Task: estimate the HSE06 result for a randomly substituted solid solution of HfₓTi₁₋ₓS₃ (x = 0.633) in P2₁/m, monoclinic.
Answer: calculated band gap 1.60 eV

Q: What does HSE06 give for monoclinic K₂NaErCl₆ in P2₁/c, monoclinic (remark: 4f levels left out)?
A: The calculated band gap is 7.10 eV.

Q: What does TPSS give for rhombohedral Sr₂CuGa in R3m, rhombohedral?
A: The calculated band gap is 0.00 eV.

Q: What does HSE06 give for rhombohedral KTlBi₂Te₄ in R3̄m, rhombohedral?
A: The calculated band gap is 0.97 eV.

Q: What does r2SCAN give for tetragonal LiSn₄Se₅ in I4/m, tetragonal?
A: The calculated band gap is 0.00 eV.

Task: estimate the HSE06@PBE result for hexagonal SnC in P6₃mc, hexagonal (under uniaxial strain of -1.6% in the [112̄0] direction).
Answer: calculated band gap 1.56 eV

Task: estimate the HSE06 result for triclinic C₁₂H₆N₄ in P1̄, triclinic.
Answer: calculated band gap 3.53 eV

Q: What does GW (G0W0 from r2SCAN) give for orthorhombic LaSO in Cmce, orthorhombic (+1.2% [100]/[001] shear strain)?
A: The calculated band gap is 3.07 eV.
Experimentally, LaSO (Cmce) has an optical gap of 2.56 eV (the onset of absorption within the sulphur pairs, at an unstated temperature, by diffuse reflectance, on a powder).

Task: estimate the HSE06 result for Fe7PdSe16 in R-3.
Answer: calculated band gap 0.17 eV

Task: estimate the HSE06 result for hexagonal CsTlSc₂S₄ in P6̄m2, hexagonal.
Answer: calculated band gap 2.10 eV

Task: estimate the PBEsol result for trigonal NaLiZnTe₂ in P3m1, trigonal (ε_biax = +3% in the (0001) plane).
Answer: calculated band gap 0.71 eV

Q: What does BLYP give for orthorhombic HfCoSi in Pnma, orthorhombic (ε_biax = -2.4% in the (001) plane)?
A: The calculated band gap is 0.00 eV.

Task: estimate the MS-PBEl result for orthorhombic Cs₂SiP₂ in Ibam, orthorhombic (same cell size and shape as Cs₂GeP₂).
Answer: calculated band gap 1.80 eV

Task: estimate the HSE06 result for tetragonal Zr₂Ga in I4/mmm, tetragonal.
Answer: calculated band gap 0.00 eV
Measurements on Zr2Ga (C16, I4/mcm) find a band gap of 0 eV (a metal, no gap).

Task: estimate the revPBE0 result for monoclinic MgY₂F₈ in C2/m, monoclinic (under uniaxial strain of -1.5% in the [010] direction).
Answer: calculated band gap 10.54 eV

Q: What does PBEsol give for a (110) slab of triclinic FrGaSSe in P1̄, triclinic (t_film = 10.6 Å)?
A: The calculated band gap is 2.42 eV.

Task: estimate the HSE06 result for spinel Mg₂GeO₄.
Answer: calculated band gap 5.19 eV
In experiments on Mg2GeO4 (spinel, Fd-3m), the optical gap is 5.1 eV (film, spectroscopic ellipsometry).

Task: estimate the PBEsol result for monoclinic Sc₂Cu₆Ge in C2/m, monoclinic (3 GPa).
Answer: calculated band gap 0.00 eV

Task: estimate the HSE06 result for monoclinic Ba₈PtSi₂O₁₄ in C2/m, monoclinic.
Answer: calculated band gap 3.95 eV

Q: What does HSE06 give for trigonal Mg₅Te₄Se in P3m1, trigonal?
A: The calculated band gap is 2.71 eV.

Q: What does HSE06 give for monoclinic LiTiP₂O₇ in P2₁, monoclinic?
A: The calculated band gap is 3.19 eV.

Task: estimate the HSE06 result for a two-dimensional crystal of Sn₂S₃Se.
Answer: calculated band gap 1.88 eV

Task: estimate the HSE06 result for trigonal LaNiIO₆ in P312, trigonal.
Answer: calculated band gap 3.94 eV

Q: What does LDA (VWN) give for cubic WCo₂ in Fd3̄m, cubic (nonmagnetic calculation)?
A: The calculated band gap is 0.00 eV.